With HSE06, we obtain for InCrCl6 (space group C2) a theoretical least direct gap of 4.34 eV and a theoretical band gap with spin-orbit coupling of 4.28 eV.

With HSE06, we obtain for PmSm$_4$N$_5$ (space group I4, tetragonal) (remark: 4f levels left out) a theoretical least direct gap of 0.86 eV.

Calculations on InGeO$_3$ (space group P$\bar{3}$1m, trigonal) with HSE06 yield a theoretical least direct gap of 3.11 eV and a theoretical band gap with spin-orbit coupling of 2.80 eV.

With HSE06, we obtain for LiAgMn$_2$Cl$_6$ (space group R3, rhombohedral) a theoretical least direct gap of 4.94 eV.

Calculations on CdI2-type SnSe$_2$ with HSE06+D3 yield a theoretical least direct gap of 1.84 eV, a theoretical band gap with spin-orbit coupling of 1.08 eV, a density of 6.21 g/cm³ and an energy above competing phases of -63 meV/atom. In experiments on SnSe2 (P-3m1), the smallest direct gap is 1.97 eV (CdI2 type, single crystal, 77 K, allowed direct transitions, optical absorption edge), the band gap is 1.21 eV (1T layered hexagonal (trigonal), 77.6 K, scanning tunneling spectroscopy) and the density is 6.01 g/cm³ (trigonal).

Calculations on Ge2ClF4 (space group P1) with HSE06 yield a theoretical least direct gap of 5.15 eV and a theoretical band gap with spin-orbit coupling of 5.04 eV.

Calculations on Rb$_2$PuAs$_2$O$_6$ (space group C2/m, monoclinic) with HSE06 yield a theoretical least direct gap of 2.83 eV.

With r2SCAN+rVV10, we obtain for CsAuPo (space group Pmma, orthorhombic) a theoretical least direct gap of 1.30 eV and a theoretical band gap with spin-orbit coupling of 0.94 eV.

Calculations on Mg$_3$CrV$_2$F$_{12}$ (space group P$\bar{1}$, triclinic) with HSE06 yield a theoretical least direct gap of 3.82 eV.

With r2SCAN+rVV10, we obtain for GeSbAsSe$_5$ (space group Pnma, orthorhombic) a theoretical least direct gap of 0.89 eV.

With HSE06, we obtain for ZnHfN$_2$ (space group P3m1, trigonal) a theoretical least direct gap of 3.69 eV, a density of 9.33 g/cm³ and an energy above competing phases of -45 meV/atom.

Calculations on CsLaSnSe$_3$ (space group P2$_1$/m, monoclinic) with r2SCAN+rVV10 yield a theoretical least direct gap of 1.29 eV and a theoretical band gap with spin-orbit coupling of 1.20 eV.

With HSE06, we obtain for Ag$_4$TeO$_5$ (space group I$\bar{4}$m2, tetragonal) a theoretical least direct gap of 1.96 eV.

Calculations on Zn$_3$Sn(CN$_2$)$_4$ (space group C2, monoclinic) with HSE06 yield a theoretical least direct gap of 3.75 eV.

With HSE06, we obtain for Cs$_2$Pu$_3$Br$_8$ (space group C2/m, monoclinic) a theoretical least direct gap of 0.44 eV.

With HSE06, we obtain for CsRbGa$_2$Br$_8$ (space group R$\bar{3}$, rhombohedral) a theoretical least direct gap of 4.93 eV, a theoretical band gap with spin-orbit coupling of 4.77 eV and a theoretical least direct gap with spin-orbit coupling of 4.77 eV.

Calculations on K3Ca2MoO6 (space group C2/m) with HSE06 yield a theoretical least direct gap of 2.02 eV.

With HSE06, we obtain for Co$_3$(AsO$_4$)$_2$ (space group I$\bar{4}$, tetragonal) a theoretical least direct gap of 3.49 eV.

Calculations on K$_3$MoF$_7$ (space group Cm, monoclinic) with HSE06 yield a theoretical least direct gap of 3.88 eV.

Calculations on V5Sb(PO4)6 (space group P1) with HSE06 yield a theoretical least direct gap of 1.48 eV and a theoretical band gap with spin-orbit coupling of 1.48 eV.

Calculations on BaCrF$_4$ (space group I4/mcm, tetragonal) with r2SCAN+U yield a theoretical least direct gap of 3.41 eV.

With HSE06, we obtain for Na$_4$Li$_2$WNiAs$_4$ (space group I222, orthorhombic) a theoretical least direct gap of 1.07 eV.

Calculations on C$_4$H$_6$B$_{12}$Cs$_2$I$_{12}$N$_2$ (space group C2/m, monoclinic) with HSE06 yield a theoretical least direct gap of 2.98 eV, a theoretical band gap with spin-orbit coupling of 2.67 eV and a theoretical least direct gap with spin-orbit coupling of 2.89 eV.

Calculations on PbBiNpO$_6$ (space group P4$_2$nm, tetragonal) with HSE06 yield a theoretical least direct gap of 2.15 eV, a theoretical band gap with spin-orbit coupling of 1.87 eV and a theoretical least direct gap with spin-orbit coupling of 2.03 eV.